[r2SCAN] CuNb₃O₈ [P2₁/c, #14], temp. 300 K: phonon thermal conductivity (κ_ph) = 2.0 W/mK, isotope-pure lattice thermal conductivity (LTC) = 2.0 W/mK, lattice thermal conductivity κ_L for 100 nm grains = 1.7 W/mK, lattice contribution to the thermal diffusivity = 0.72 mm²/s, constant-volume volumetric heat capacity ρc_v = 2.76 MJ/(m³ K), anharmonic phonon linewidth as a percentage of phonon frequency (weighted by heat capacity) = 4.0
[r2SCAN+U] CoMn2TiO6 [R3], at 300 K: a-axis lattice thermal conductivity = 9.0 W/mK, κ_L,b = 9.0 W/mK, κ_ph ∥ c = 6.8 W/mK
[r2SCAN+rVV10] AgMn₂InSe₄ [I4̄2m, #121], temp. 300 K: a-axis lattice thermal conductivity = 1.5 W/mK, κ_L,b = 1.5 W/mK, κ_ph ∥ c = 1.4 W/mK
[r2SCAN+U] Mg2FePtO6 [R3], at 600 K: phonon thermal conductivity (κ_ph) = 4.2 W/mK, isotope-pure lattice thermal conductivity (LTC) = 4.2 W/mK, lattice thermal conductivity κ_L for 100 nm grains = 3.1 W/mK, lattice contribution to the thermal diffusivity = 1.1 mm²/s, constant-volume volumetric heat capacity ρc_v = 3.67 MJ/(m³ K), anharmonic phonon linewidth as a percentage of phonon frequency (weighted by heat capacity) = 3.6
[r2SCAN] SmBi₂O₄I [P4/mmm, #123], temp. 600 K: a-axis lattice thermal conductivity = 3.6 W/mK, κ_L,b = 3.6 W/mK, κ_ph ∥ c = 0.65 W/mK
[r2SCAN+U] ScAlCr₂O₆ [R3, #146], temp. 600 K: a-axis lattice thermal conductivity = 9.0 W/mK, κ_L,b = 9.0 W/mK, κ_ph ∥ c = 9.2 W/mK
[r2SCAN+U] hexagonal CsNiF₃, temp. 300 K: phonon thermal conductivity (κ_ph) = 4.2 W/mK, isotope-pure lattice thermal conductivity (LTC) = 4.4 W/mK, lattice thermal conductivity κ_L for 100 nm grains = 3.7 W/mK, lattice contribution to the thermal diffusivity = 2.0 mm²/s, constant-volume volumetric heat capacity ρc_v = 2.09 MJ/(m³ K), anharmonic phonon linewidth as a percentage of phonon frequency (weighted by heat capacity) = 4.6
[r2SCAN+rVV10] rhombohedral BN, temp. 300 K: a-axis lattice thermal conductivity = 320 W/mK, κ_L,b = 320 W/mK, κ_ph ∥ c = 9.3 W/mK [experiment: BN (P63/mmc): thermal conductivity = 420 W/(m K) (in the basal plane, 295 K, time-domain thermoreflectance); BN (hexagonal, P63/mmc): thermal conductivity = 3 W/(m K) (along c, approximate value)]
[r2SCAN] Ca2Sn [Pnma], at 600 K: a-axis lattice thermal conductivity = 0.72 W/mK, κ_L,b = 0.88 W/mK, κ_ph ∥ c = 0.78 W/mK
[r2SCAN] Mn₂InCr₃Se₈ [R3̄m, #166], temp. 600 K: phonon thermal conductivity (κ_ph) = 3.2 W/mK, isotope-pure lattice thermal conductivity (LTC) = 3.2 W/mK, lattice thermal conductivity κ_L for 100 nm grains = 2.0 W/mK, lattice contribution to the thermal diffusivity = 1.8 mm²/s, constant-volume volumetric heat capacity ρc_v = 1.81 MJ/(m³ K), anharmonic phonon linewidth as a percentage of phonon frequency (weighted by heat capacity) = 2.1
[r2SCAN] β′-MoO3 [P21/c], at 300 K: phonon thermal conductivity (κ_ph) = 4.6 W/mK, isotope-pure lattice thermal conductivity (LTC) = 4.6 W/mK, lattice thermal conductivity κ_L for 100 nm grains = 4.0 W/mK, lattice contribution to the thermal diffusivity = 2.1 mm²/s, constant-volume volumetric heat capacity ρc_v = 2.25 MJ/(m³ K), anharmonic phonon linewidth as a percentage of phonon frequency (weighted by heat capacity) = 2.4
[r2SCAN] K2PbP4O12 [I-4], at 300 K: phonon thermal conductivity (κ_ph) = 0.68 W/mK, isotope-pure lattice thermal conductivity (LTC) = 0.68 W/mK, lattice thermal conductivity κ_L for 100 nm grains = 0.63 W/mK, lattice contribution to the thermal diffusivity = 0.36 mm²/s, constant-volume volumetric heat capacity ρc_v = 1.87 MJ/(m³ K)